DFT results

[r2SCAN] La2Zn3GaAl4 in P-4m2: abs. cross section per particle volume (small sphere in water, 400–700 nm) = 11 μm²/μm³, abs. cross section per particle volume (small sphere in water, 700–1350 nm) = 4.6 μm²/μm³
[r2SCAN+rVV10] RbYbGaTe3 in Cmcm: net magnetic moment μ = 0.04 Bohr magnetons per atom
[r2SCAN] Ca3PuHf2N6 in C2/m: electron effective mass for density of states calculations = 0.38 m0, 300 K effective density of conduction-band states NC = 5.9e+18 cm⁻³, spacing of the two lowest conduction bands in the spin channel of the CBM = 0.34 eV, separation between the spin-up and spin-down conduction band minima = 0.12 eV, hole eff. mass = 0.49 m0, density-of-states mass md* for holes = 1.0 m0
[PBEsol] Ba2Cu3O5 in Cmmm: average volume per atom = 14.6 Å³/atom
[r2SCAN+rVV10 with HSE06 band edges] Cu2MgSiS4(010) on top of Cu2HgSiS4(010): valence band lineup (Cu2MgSiS4 measured from Cu2HgSiS4) = -0.09 eV, conduction band lineup (Cu2MgSiS4 measured from Cu2HgSiS4) = 1.37 eV
[r2SCAN] Ba3Sr in P4/mmm: absorptive part of the interband relative permittivity at 3 eV = 2.8, absorptive part of the interband relative permittivity at 5 eV = 1.5
[r2SCAN+rVV10] TlAcSe2 in R-3m: number of 6s electrons per thallium atom in filled states = 1.9, mean energy of the filled thallium 6s states measured from the valence band edge = -4.34 eV, number of 6p electrons per thallium atom in filled states = 0.9, number of 6d electrons per actinium atom in filled states = 1.8, number of 5f electrons per actinium atom in filled states = 0.4, mean energy of the filled actinium 5f states measured from the valence band edge = -2.66 eV
[HSE06] Li3TaSe4 in P-43m, on the lattice of Li3VSe4: theoretical minimum direct band gap = 3.835 eV
[HSE06] SrSi7N10 in Pc, Si_N, Wyck. 2a, frac. coords. 0.2 0.16 0.33 (remark: further charges may be stable): charge-state transition level (2+/3+) referenced to the VBM = 0.98 eV, charge-state transition level (2+/3+) under the CBM = 4.35 eV, charge-state transition level (+/2+) referenced to the VBM = 1.09 eV, charge-state transition level (+/2+) under the CBM = 4.24 eV, charge-state transition level (0/+) referenced to the VBM = 2.32 eV, charge-state transition level (0/+) under the CBM = 3.01 eV
[HSE06+SOC] chalcopyrite copper aluminum ditelluride, CB electrons: Seebeck coefficient S at T = 600 K and doping concentration 1e+18 cm⁻³ = -658 μV K⁻¹, Seebeck coefficient S at T = 600 K and doping concentration 1e+19 cm⁻³ = -461 μV K⁻¹, Seebeck coefficient S at T = 600 K and doping concentration 1e+20 cm⁻³ = -273 μV K⁻¹, Seebeck coefficient S at T = 600 K and doping concentration 1e+21 cm⁻³ = -116 μV K⁻¹
[PBEsol] TaNi3 in Fmmm: average volume per atom = 11.9 Å³/atom [experiment: TaNi3 (Pmmn): volume 12.34 Å³/atom (diffraction)]
[r2SCAN] PuClF2 in Cmcm: net magnetic moment μ = 1.25 Bohr magnetons per atom
[HSE06+SOC] MgGe2Se3 in Immm: intrinsic Seebeck coefficient at 600 K with DOS scattering = 289 μV K⁻¹, intrinsic Seebeck coefficient at 900 K with DOS scattering = 285 μV K⁻¹
[r2SCAN+U] CdFeSn(PO4)3 in R3c: E_above_hull = 0.0 meV atom⁻¹, density = 4.06 g/cm^3, formation energy with SOC = -2.233 eV per atom
[HSE06+SOC] Zn3MoN4 in Pmn21, p-type carriers: (S²σ/τ)_max at T = 300 K = 7.4 ×10¹⁰ W/(m K² s), (S²σ/τ)_max at T = 600 K = 19 ×10¹⁰ W/(m K² s), (S²σ/τ)_max at T = 900 K = 28 ×10¹⁰ W/(m K² s)
[r2SCAN] Sr2Pt in Fm-3m: number of 5d electrons per platinum atom in filled states = 9.6, mean energy of the filled platinum 5d states measured from the Fermi level = -2.93 eV
[r2SCAN] MgAl2GeN4 in I-42m, evaluated at temperature T = 300 K: 100 × F_cubic/F_harmonic at classical thermal displacements = 13, % of heat-carrying phonon scattering from 4ph processes = 1, percentage contribution of tunneling to thermal conductivity = 0.00
[r2SCAN+SOC] ZrAs2 (zirconium diarsenide) in Pnma (remark: The undoped crystal's own electrons and holes change the coefficient by 10 μV/K or more up to 10²⁰ per cm³ at 300 K, up to 10²¹ at 600 K and up to 10²¹ at 900 K, and the second set's often at heavier doping and lower temperature too. Those values, of which some even have their sign reversed, hang on the overlap, and on giving electrons and holes the same relaxation time. r2SCAN can close a real gap. HSE06 gives these bands no gap): intrinsic Seebeck coefficient at 300 K with DOS scattering = 6 μV K⁻¹, intrinsic Seebeck coefficient at 600 K with DOS scattering = 12 μV K⁻¹, intrinsic Seebeck coefficient at 900 K with DOS scattering = 17 μV K⁻¹
[r2SCAN] LaIrGeN(100) surface in P4/nmm, d_slab = 10.1 Å: mean nearest-neighbour distance = 2.136 Å, z_max − z_min of the slab's atomic positions = 8.632 Å, shortest interatomic distance = 1.895 Å
[r2SCAN+rVV10] ZrMo2(110) covered by Mo3B2(110): work of separation = 5.60 J/m², closest atomic contact across the interface = 2.21 Å, V_CPD = 1.23 eV
[r2SCAN] Li2PaPd5 in I4/mmm: ħω_p (intraband, unscreened) = 2.73 eV, minimum unscreened plasma energy over polarizations = 2.26 eV, lowest volume plasmon energy Ep = 10.39 eV, total solar absorptance of an opaque surface = 48 %, luminous transmittance of a 10 nm thick film = 21 %, width of the photon-energy range with hyperbolic dispersion = 0.00 eV
[optB86b-vdW] Y6Pt3Al2Ga in C2: N(E) within ~0.4 eV of EF = 0.846 states/eV per atom
[r2SCAN] amorphous Ga2O3, Zr on Ga's site, mean over sites, Fermi level at the valence band's top, against ω-Zr and α-Ga (remark: the same calculation in HSE06 failed its lab check; a learned potential made the glass): E_form for charge state +1 = -5.86 eV
[r2SCAN] NdGaSb2 in I-42d: bulk modulus B = 65 GPa